First-principles data

Formula  Space group  Case  Theory  Remark  Result  observed
Na2Co(HPO3)2  P212121  -  r²SCAN+U  -  electron mass (along b) 31 m_e  -
C10H10Br2Cl4N2O2U  C2/m  -  HSE06  -  theoretical band gap 4.28 eV  -
K3MnBr5  I4/mcm  -  r²SCAN+U+rVV10  -  theoretical least direct gap 4.24 eV  -
Zn7In6  R-3m  -  r2SCAN  -  unscreened plasma energy of free electrons 6.37 eV; least unscreened plasma energy over polarisations 6.28 eV; lowest plasmon 11.32 eV; plasmonic quality −ε1/ε2 at 633 nm 1.2; sunlight absorbed by an opaque piece 16 %; daylight through a 10 nm film 11 %  -
CaNiGa2  Cmcm  -  r²SCAN+rVV10  -  volume 17.7 Å³/atom  volume 18.29 Å³/atom (293 K, diffraction)
SrErIr4  F-43m  -  r2SCAN  -  net moment 0.48 μB/atom  -
fluorite-type barium fluoride  -  migration of the barium vacancy, q=-2  r2SCAN  not checked against measurements  migration barrier (one hop, over the shortest distance, 4.38 Å) 2.07 eV  -
AcPO4  P21/c  -  r2SCAN  -  nearest neighbours (P–O) 1.53 Å; nearest neighbours (Ac–O) 2.56 Å  -
interface of AlAs with AlP0.375As0.625 on GaAs(001)  -  -  HSE06 + SOC  -  electron barrier from the first layer into the second -0.166 eV; hole barrier from the first layer into the second 0.129 eV; theoretical first layer's gap 1.97 eV; theoretical second layer's gap 1.93 eV  -
Bi2STeCl2  P3m1  -  PET-OMat-S+D3(BJ) (machine-learned potential)  -  elastic constant C44 9.09 GPa; Poisson's ratio (Hill average) 0.277  -
Ba3IrO6  C2/m  -  r2SCAN  -  sizes of spin moments (with spin-orbit coupling, Ir) 1.13 μB; sizes of spin moments (with spin-orbit coupling, O) 0.15 μB  -
BaCaCuGe2Si  Fmmm  -  r2SCAN  -  electrons per atom (filled shells, Ba 5p) 6.0; band centre from the Fermi level (filled shells, Ba 5p) -13.40 eV; electrons per atom (filled shells, Cu 3d) 9.8; band centre from the Fermi level (filled shells, Cu 3d) -3.30 eV; electrons per atom (filled shells, Ge 4s) 1.5; band centre from the Fermi level (filled shells, Ge 4s) -8.57 eV  -
TiMnGa  P63/mmc  -  r2SCAN  -  electrons per atom (filled shells, Ga 4p) 2.8; band centre from the Fermi level (filled shells, Ga 4p) -2.79 eV  -
LaZnPO  P4/nmm  hydrogen interstitial  HSE06  -  transition level above valence band (+1/-1) 1.26 eV; transition level below conduction band (+1/-1) 0.17 eV  -
Sn5(BF4)F9  P21/c  -  r²SCAN+rVV10  -  mean Bader basin volume (Sn) 22.9 Å³; mean Bader basin volume (B) 1.0 Å³; mean Bader basin volume (F) 14.6 Å³  -
In5GaAs2Sb4  C2  -  HISS  -  theoretical smallest direct gap 0.546 eV; hole mass (harmonic mean over directions) 0.085 m_e  -